Experimental results

composition	unit-cell volume (measured)
MnH18C4N8Cl4O4 (P21/c, 78 atoms per cell, 293 K, diffraction)	822.5 Å³, or 10.54 Å³ per atom
HoGe2Pt (Immm, 32 atoms per cell, diffraction)	616.6 Å³, or 19.27 Å³ per atom
Mn5Si3 (hexagonal D8_8, P63/mcm, 16 atoms per cell)	197.9 Å³, or 12.37 Å³ per atom
C8H8Cu3Na2O16 (P-1, 37 atoms per cell, 293 K, diffraction)	435.6 Å³, or 11.77 Å³ per atom
PtTl (CoSn type, P6/mmm, 6 atoms per cell)	126.2 Å³, or 21.04 Å³ per atom
LiErS2 (α-NaFeO2 type, R-3m, hexagonal axes, Z = 3, X-ray diffraction)	242.3 Å³, or 20.19 Å³ per atom
Pt3Zn (L1_2, Pm-3m, 4 atoms per cell, stable below about 800 C)	58.86 Å³, or 14.72 Å³ per atom
CaFeAsF (ZrCuSiAs type, P4/nmm, 8 atoms per cell, 298 K, powder XRD)	129.2 Å³, or 16.15 Å³ per atom
TbGe2Rh2 (I4/mmm, Z = 2, diffraction)	174.3 Å³, or 17.43 Å³ per atom
Pb (Fm-3m, 4 atoms per cell, 293 K)	121.2 Å³, or 30.30 Å³ per atom
UTeAs (I4/mmm, Z = 4, diffraction)	297.4 Å³, or 24.79 Å³ per atom
TmMn2 (MgZn2 type (C14), P63/mmc, Z = 4)	203.7 Å³, or 16.98 Å³ per atom
Ba3Bi2P4O16 (C2/c, 100 atoms per cell, diffraction)	1460 Å³, or 14.60 Å³ per atom
GdAsO4 (zircon, I41/amd, Z = 4)	323.7 Å³, or 13.49 Å³ per atom
YAg (Pm-3m, Z = 1, 300 K)	47.4 Å³, or 23.70 Å³ per atom
Ga3Co (P42/mnm, Z = 4, diffraction)	245.3 Å³, or 15.33 Å³ per atom
Ba2NaNi3O6 (Fmmm, Z = 8, diffraction)	1342 Å³, or 13.98 Å³ per atom
TmNi2Al3 (HoNi2.6Ga2.4 type, P6/mmm, Z = 3)	283.2 Å³, or 15.73 Å³ per atom
C4H5N7O2 (P-1, Z = 2, 150 K, diffraction)	358.7 Å³, or 9.96 Å³ per atom
Nb3Pt (W3O type (cP8), Pm-3n, 8 atoms per cell, polycrystal, X-ray diffraction)	136.9 Å³, or 17.11 Å³ per atom
Co2AlZr (L2_1 (Heusler), Fm-3m, Z = 4)	224.9 Å³, or 14.05 Å³ per atom
C10H8CdI2N2 (Cmmm, 46 atoms per cell, 240 K, diffraction)	648.2 Å³, or 14.09 Å³ per atom
Sm3S4 (Th3P4 type, I-43d, 28 atoms per cell)	627.9 Å³, or 22.42 Å³ per atom
Bi2S2O (P4/nmm, 10 atoms per cell, powder XRD)	216.6 Å³, or 21.66 Å³ per atom
ZnS (wurtzite 10H, P63mc, Z = 10)	395.1 Å³, or 19.76 Å³ per atom
BaZnC2N4 (Pbca, 64 atoms per cell, 293 K, diffraction)	978.9 Å³, or 15.29 Å³ per atom
Tl (P63/mmc, 2 atoms per cell, 293 K)	57.18 Å³, or 28.59 Å³ per atom
ZrH7CN4F5 (Pnma, 72 atoms per cell, 295 K, diffraction)	741.7 Å³, or 10.30 Å³ per atom
KZrCuS3 (Cmcm, 24 atoms per cell, single crystal, 113 K, single-crystal X-ray diffraction)	506.3 Å³, or 21.09 Å³ per atom
KFeCl3 (Pnma, 20 atoms per cell, diffraction)	474 Å³, or 23.70 Å³ per atom
Zr6Co8Be15 (G phase, Mg6Cu16Si7 type, Fm-3m, Z = 4)	1368 Å³, or 11.79 Å³ per atom
LuBi2BrO4 (P4/mmm, 8 atoms per cell, diffraction)	134.5 Å³, or 16.82 Å³ per atom